r2SCAN+rVV10 predicts that orthorhombic LaTe3Y (No. 62) has a magnetic moment of 0.00 μB per atom.

r2SCAN meta-GGA predicts that tetragonal Co2Si2Sm (No. 139) (remark: 4f moments left out) has a magnetic moment of 0.00 μB per atom.

r2SCAN meta-GGA predicts that monoclinic B5H21Mg3 (No. 9) has a theoretical density of 0.81 g/cm^3, an energy relative to competing phases of 9 meV atom⁻¹ and an energy of cohesion of 3.18 eV/atom.

r2SCAN meta-GGA predicts that zinc-blende GeSi (F-43m) has a theoretical density of 3.92 g/cm^3, an energy relative to competing phases of 13 meV atom⁻¹ and an energy of cohesion of 4.26 eV/atom.

GGA-PBE gives NaBH4 (P42/nmc) a theoretical density of 1.12 g/cm^3 and an energy of cohesion of 3.06 eV/atom. In the lab, NaBH4 (Fm-3m) shows a density of 1.07 g/cm³.

r2SCAN+rVV10 gives trigonal AgPt2Se3 (No. 164) a magnetic moment of 0.00 μB per atom.

r2SCAN+rVV10 predicts that trigonal MoNe2S2 (No. 164) has a ΔHf of -0.61 eV/atom.

r2SCAN meta-GGA predicts that TmRhO3 (Pnma) has an average volume per atom of 11.0 Å3/atom.

r2SCAN meta-GGA gives cubic Be3Se4Zn (No. 215) a mixing enthalpy with respect to F-43m ZnSe and F-43m BeSe of 24.07 meV atom⁻¹.

HSE06 hybrid DFT gives cubic BaHfO6PbSr (No. 216) a theoretical lowest direct bandgap of 4.076 eV.

r2SCAN with independent particles and HSE06's gap, at 589 nm predicts that trigonal rubidium tellurite (No. 147) has a Δn at 589 nm (for hν < direct Eg) of 0.098 and an index of refraction at λ = 589 nm (if hν is below the direct bandgap) of 1.74.

GGA-PBEsol gives orthorhombic barium bromide (No. 62) (at 4 GPa) an average volume per atom of 29.4 Å3/atom. As measured, BaBr2 (Pnma) at ambient pressure has a volume of 33.90 Å³/atom (diffraction).